Calculated properties

According to r2SCAN+D4, GeTa52Se27 in I4, tetragonal has a D_calc of 9.70 g cm⁻³ and a density of states at the Fermi energy of 0.60 per eV per atom. According to DFT-r2SCAN, Sc6In5Al in Cmmm, orthorhombic has a mean Bader charge on scandium atoms of 1.26 e, a mean Bader charge on indium atoms of -1.30 e and a mean Bader charge on aluminum atoms of -1.03 e. At the WC level, a neutral C interstitial defect in Ca2La2Ru in P4/mmm, tetragonal (supercell of 30 atoms) shows a near-Fermi-level density of states (DOS, window half-width ≈ 0.4 eV) of 0.876 states/eV per atom. According to r2SCAN+rVV10, C5H7ClN2O3S in P21/c, monoclinic has a cell volume per atom of 11 A^3/atom. In the lab, C5H7ClN2O3S (P21/c) shows a volume of 11.12 Å³/atom (293 K, diffraction). At the DFT-r2SCAN level, rock-salt vanadium carbide shows a CIELAB lightness L* of 81, a colour parameter a* of -9, a CIELAB b* of 3 and a CIELAB chroma of 10. According to PET-OMAD-S (machine-learned potential), a substitutional Al impurity at the In site in ZrNi4In in F-43m, cubic (sublattice concentration 1/4) has a substitution energy of -0.6 eV. At the r2SCAN and r2SCAN+rVV10 level, BaAu2SnSeS3 in P1 shows a max. polar LO freq. of 348 1/cm. According to DFT-r2SCAN, AgMn2S4 in Fd-3m, cubic has a slope of ln(magnetic moment) vs. ln(volume) of 0.75 and a bulk modulus under hydrostatic loading of 79.1 GPa. At the r2SCAN+rVV10 shifted to the HSE06 gap level, PuSnBr6 in C2/m, monoclinic shows a long-wavelength refractive index of 3.23, a clamped-ion dielectric permittivity ε(∞) of 10.4, an index of refraction n for 589 nm light of 2.16, a Δn (long-wavelength limit) of 2.214, a 589 nm birefringence of 0.100 and a direct absorption onset at α = 1 μm⁻¹ of 0.61 eV. At the r2SCAN+U level, potassium lead hexanitronickelate(II) (K2PbNi(NO2)6) in Fm-3, cubic shows a depth of the opposite-spin VBM below the overall VBM of 0.61 eV and a spin splitting between the conduction band edges of 0.08 eV. At the r2SCAN shifted to the HSE06 gap level, Mg2GaSbO6 in R3, rhombohedral shows a direct absorption onset at α = 1 μm⁻¹ of 4.61 eV, a calculated onset energy in excess of the band gap Eg of 0.15 eV, a direct absorption onset at α = 10 μm⁻¹ of 5.24 eV, a direct optical absorption coefficient α at λ = 589 nm of 0.00 per μm and a photovoltaic efficiency limit of a 0.5 μm film from direct optical transitions of 0.0 %. At the DFT-HSE06 level, La2Zn5Sn3 in P-4m2, tetragonal shows a near-Fermi-level density of states (DOS, window half-width ≈ 0.2 eV) of 0.195 states/eV per atom. According to DFT-r2SCAN, LaCuAlSi2 in I-4m2 has a R at λ = 450 nm of 51 %, a R at λ = 550 nm of 50 %, a R at λ = 633 nm of 55 % and a R at λ = 650 nm of 57 %. At the r2SCAN+rVV10 level, Sb2OSe2 in C2/m, monoclinic shows an average Bader volume of Sb of 22.2 Å3, an average Bader volume of O of 13.9 Å3 and an average Bader volume of Se of 30.6 Å3. At the DFT-r2SCAN level, Eu(SO4)F in Pnma, orthorhombic shows a number of electrons in occupied 2p states per O atom of 4.8, a VBM-referenced center of mass of the occupied O 2p partial DOS of -2.78 eV, a number of electrons in occupied 2p states per F atom of 5.5 and a VBM-referenced center of mass of the occupied F 2p partial DOS of -2.41 eV. At the r2SCAN+rVV10 level, amorphous Si89La11 oxide (remark: a learned potential made the glass; this method failed its lab check; its conductivities tend to be low) shows an Allen–Feldman κ at 600 K of 1.04 W/mK.